| crystal | symmetry | system | functional | calculated band gap [eV] | experiment |
|---|---|---|---|---|---|
| ZrTi | Amm2 | - | DFT (r2SCAN) | 0.0 | - |
| NiPd3Pt12 | P4/mmm | - | hybrid DFT (HSE06) | 0.0 | - |
| RbRhSe2 | R3m | - | hybrid DFT (HSE06) | 1.8 | - |
| rhombohedral Al<sub>2</sub>PSb | R3m | -1.2% biaxial strain in the (0001) plane | WC | 0.3 | - |
| tetragonal BaAl<sub>2</sub>Te<sub>4</sub> | P4/nbm | - | GW (G₀W₀@r2SCAN) | 2.9 | - |
| La3Ni2S6 | I4/mmm | +1.2% biaxial strain in the (001) plane | optB86b-vdW | 0.0 | - |
| rhombohedral KBrI<sub>6</sub> | R-3m | - | DFT-PBEsol | 0.8 | - |
| 3R-niobium(IV) selenide | - | -0.5% uniaxial strain along [11-20] | HSE12s | 0.0 | unstrained NbSe2 (P63/mmc): band gap = 0 eV (a metal, no gap) |
| trigonal LaHfSbO<sub>6</sub> | P312 | - | hybrid DFT (HSE06) | 5.2 | - |
| triclinic C<sub>20</sub>H<sub>10</sub>F<sub>10</sub> | P-1 | - | r2SCAN+rVV10 | 1.9 | - |
| cubic Cs<sub>2</sub>LiTlF<sub>6</sub> | Fm-3m | - | DFT (r2SCAN) | 4.2 | - |
| monoclinic Ag<sub>4</sub>ZnIn<sub>2</sub>(100) surface | C2/m | 11.9 Å film | HSE12s | 0.0 | - |